Calculated properties

Crystal & Symmetry & Case & Method & Remark & Result & measured \\
\hline
Cd3HgMgSe5 & Cm & - & DFT-PBE & - & orientationally averaged effective hole mass (harmonic average) 0.169 mₑ & - \\
cubic Sr$_2$ZrTiO$_6$ & Fm$\bar{3}$m & - & DFT-PBEsol & doubtful & orientationally averaged effective hole mass (harmonic average) 1.209 mₑ & - \\
antifluorite Na$_2$Te & - & ε$_{biax}$ = -2.4% in the (001) plane, all other strains zero & WC & - & orientationally averaged effective hole mass (harmonic average) 0.627 mₑ; strain energy 5.830 meV/atom; average in-plane normal stress (+ tensile, − compressive) -1.222 GPa & - \\
rhombohedral ordered In$_{0.5}$Al$_{0.5}$N & R3m & (0001) in-plane biaxial strain of +1.6% & DFT-r2SCAN & - & orientationally averaged effective hole mass (harmonic average) 0.406 mₑ; strain energy 6.854 meV/atom; average in-plane normal stress (+ tensile, − compressive) 5.348 GPa & - \\
HfZrTi2O8 & Amm2 & - & DFT-PBE & doubtful & orientationally averaged effective hole mass (harmonic average) 1.149 mₑ & - \\
trigonal ordered MoSe$_{0.25}$Te$_{1.75}$ & P3m1 & (0001) in-plane biaxial strain of +1% & DFT (LDA) & doubtful: the gap is so narrow that the bands may be inverted & orientationally averaged effective hole mass (harmonic average) 1.095 mₑ & - \\
trigonal CaTa$_2$O$_6$ & P$\bar{3}$1m & - & WC & - & orientationally averaged effective hole mass (harmonic average) 2.008 mₑ & - \\
zinc-blende CdTe & F-43m & +1.2% biaxial strain in the (001) plane & PW91 & - & orientationally averaged effective hole mass (harmonic average) 0.138 mₑ & unstrained CdTe (zincblende, F-43m): hole mass = 0.63 m_e (300 K) \\
rock-salt BaS & Fm-3m & -2% biaxial strain in the (001) plane & PBE+D3(BJ) & - & orientationally averaged effective hole mass (harmonic average) 0.537 mₑ; strain energy 10.55 meV/atom; average in-plane normal stress (+ tensile, − compressive) -2.625 GPa & - \\
Pb5S3Te2 & R-3m & +0.8% biaxial strain in the (0001) plane & DFT-PBE & doubtful & orientationally averaged effective hole mass (harmonic average) 0.141 mₑ & - \\
triclinic Y$_2$Sc$_6$AlGaN$_{10}$ & P1 & - & DFT-PBE & - & orientationally averaged effective hole mass (harmonic average) 0.478 mₑ & - \\
Li2CN2 & I4/mmm & - & PW91 & - & orientationally averaged effective hole mass (harmonic average) 1.142 mₑ & - \\
rhombohedral InNbCS & R3m & - & optB88-vdW & doubtful & orientationally averaged effective hole mass (harmonic average) 0.242 mₑ & - \\
C & Fd-3m & +0.8% biaxial strain in the (001) plane & DFT-r2SCAN & - & orientationally averaged effective hole mass (harmonic average) 0.315 mₑ; strain energy 2.285 meV/atom; average in-plane normal stress (+ tensile, − compressive) 9.382 GPa & unstrained C (diamond, Fd-3m): hole mass = 1.1 m_e (300 K) \\
cubic Li$_2$S & - & (111) in-plane biaxial strain of +1.2% & DFT-PBEsol & - & orientationally averaged effective hole mass (harmonic average) 0.705 mₑ; Hill shear modulus 32.58 GPa; VRH-averaged elastic modulus E 76.49 GPa; strain energy 1.302 meV/atom; average in-plane normal stress (+ tensile, − compressive) 1.125 GPa & - \\
rocksalt MgSe & Fm$\bar{3}$m & - & DFT-PBEsol & - & orientationally averaged effective hole mass (harmonic average) 0.343 mₑ; Hill shear modulus 44.56 GPa; VRH-averaged elastic modulus E 109.0 GPa; elastic stiffness c11 127.9 GPa; elastic stiffness c12 34.34 GPa & - \\
GeBi3SbTe7 & P3m1 & at 1 GPa & GLLB-SC & - & orientationally averaged effective hole mass (harmonic average) 0.068 mₑ & - \\
orthorhombic KLaTi$_2$O$_6$ & Amm2 & - & DFT-r2SCAN & doubtful & orientationally averaged effective hole mass (harmonic average) 1.219 mₑ & - \\
orthorhombic AlB$_5$N$_6$ & Amm2 & P = 6 GPa & GFN1-xTB (tight binding) & doubtful & orientationally averaged effective hole mass (harmonic average) 1.799 mₑ & - \\
Rb2Te & Fm-3m & on the lattice of Rb2Se & DFT-r2SCAN & doubtful & orientationally averaged effective hole mass (harmonic average) 1.908 mₑ & - \\
zinc-blende GaP & F-43m & at 8 GPa & DFT-PBE & - & orientationally averaged effective hole mass (harmonic average) 0.221 mₑ & GaP (F-43m) at ambient pressure: hole mass = 0.6 m_e (single value) \\
rhombohedral Pb$_3$MgSe$_4$ & R$\bar{3}$m & - & DFT-PBE & - & orientationally averaged effective hole mass (harmonic average) 0.162 mₑ; Hill shear modulus 25.54 GPa; VRH-averaged elastic modulus E 65.44 GPa; elastic stiffness c11 77.75 GPa; elastic stiffness c12 33.16 GPa & - \\
hexagonal ZnS & - & (0001) in-plane biaxial strain of -1% & DFT-r2SCAN & - & orientationally averaged effective hole mass (harmonic average) 0.478 mₑ; strain energy 2.174 meV/atom; average in-plane normal stress (+ tensile, − compressive) -1.696 GPa & unstrained ZnS (P63mc): hole mass = 0.49 m_e (in the basal plane, top) \\
cubic ZnSe & - & - & r2SCAN+D3(BJ) & - & orientationally averaged effective hole mass (harmonic average) 0.281 mₑ & hole mass = 0.6 m_e (zincblende) \\